Calculated properties

Within HLE16, SnGeO3 (space group R3) is found to have a direction-averaged optical dielectric constant of 3.754, an isotropically averaged refractive index n(λ → ∞) of 1.938 and a n_e − n_o of -0.113.
Within r2SCAN+rVV10, C4H18B12 (space group C2/c) is found to have a calculated lowest direct bandgap of 4.36 eV.
Within r2SCAN shifted to the HSE06 gap, La2Bi2O7 (space group P21) is found to have a refractive index in the long-wavelength limit of 2.32, an optical dielectric constant of 5.38, an index of refraction at 589 nm of 2.26, a long-wavelength birefringence of 0.150, a 589 nm birefringence of 0.167 and a direct absorption onset at α = 1 μm⁻¹ of 1.45 eV.
BaBi2O4 (space group Cmcm) was studied in GGA-PBEsol (remark: without LO-TO splitting), where its highest-frequency Γ mode without LO–TO splitting equals 500 cm-1.
Zr3Ta4 (space group I4/mmm) was studied in r²SCAN, where its plasma energy ħω_p equals 5.08 eV, its rms band velocity at the Fermi level equals 4.23 ×10⁵ m/s, its bulk resistivity × electron mean free path equals 8.43 ×10⁻¹⁶ Ω m², its smallest principal plasma frequency equals 3.47 eV, its ω_p,max equals 5.72 eV and its ρ × λ (best axis) equals 6.60 ×10⁻¹⁶ Ω m².
Within r²SCAN, Ag5Zn2Al (space group Pbam) is found to have an average partial charge on silver by Bader partitioning of -0.35 e, an average partial charge on zinc by Bader partitioning of 0.29 e and an average partial charge on aluminum by Bader partitioning of 1.18 e.
CsCoRuF6 (space group P-1) was studied in HSE, where its calculated lowest direct bandgap equals 2.50 eV.
CaZnMn3Si5O15 (space group P-1) was studied in r2SCAN+U shifted to the HSE06 gap, where its direct absorption onset at α = 1 μm⁻¹ equals 5.56 eV, its calculated absorption edge offset above E_g equals 1.22 eV, its direct absorption onset at α = 10 μm⁻¹ equals 6.93 eV, its coefficient of direct absorption for 589 nm light equals 0.00 per μm and its η_max of an ideal 0.5 μm thick solar cell (direct transitions only) equals 0.0 %.
europium oxysulfate (space group C2/c) was studied in r²SCAN, where its europium site moment equals 5.98 μB.
Fr3Ca2I2Cl5 (space group I4/mmm) was studied in r2SCAN+rVV10, where its average partial charge on francium by Bader partitioning equals 0.85 e, its average partial charge on calcium by Bader partitioning equals 1.58 e, its average partial charge on iodine by Bader partitioning equals -0.79 e and its average partial charge on chlorine by Bader partitioning equals -0.83 e.
Within r2SCAN+U, LiTl2MnF6 (space group I4/mmm) is found to have a modulus of the Mn atomic spin moment with SO coupling of 3.31 μB and a total spin mag. moment incl. SO coupling of 4.00 μB per formula unit.
ScRu2Al10 (space group Cmcm) was studied in r²SCAN, where its Sc 3d projected DOS at the Fermi level (states/eV per Sc atom) equals 0.68, its Ru 4d projected DOS at the Fermi level (states/eV per Ru atom) equals 0.28 and its Al 3p projected DOS at the Fermi level (states/eV per Al atom) equals 0.19.
The neutral Te vacancy (3-fold site) in Sn2Te3 (space group R-3m) (35-atom cell, Sn-rich growth conditions) was studied in r2SCAN+rVV10, where its ΔE_f equals 0.70 eV.
La2RuPdN (space group P4/mmm) was studied in r²SCAN, where its average partial charge on lanthanum by Bader partitioning equals 1.53 e, its average partial charge on ruthenium by Bader partitioning equals -0.30 e, its average partial charge on palladium by Bader partitioning equals -1.28 e and its average partial charge on nitrogen by Bader partitioning equals -1.48 e.
Within r2SCAN+rVV10 with HSE06 band edges, AgScO2 (01-12) (R-3m)/SiO2 (001) (I-42d), coincidence cell 2 is found to have a VBM of AgScO2 relative to SiO2 of 2.25 eV and a CBM of AgScO2 relative to SiO2 of -2.05 eV.
CaGeO3 perovskite (space group Pnma) was studied in BEEF-vdW, where its formation enthalpy equals -2.22 eV/atom. As measured, CaGeO3 (P-1) has a formation enthalpy of -1280 kJ/mol (298 K, thermochemical tables).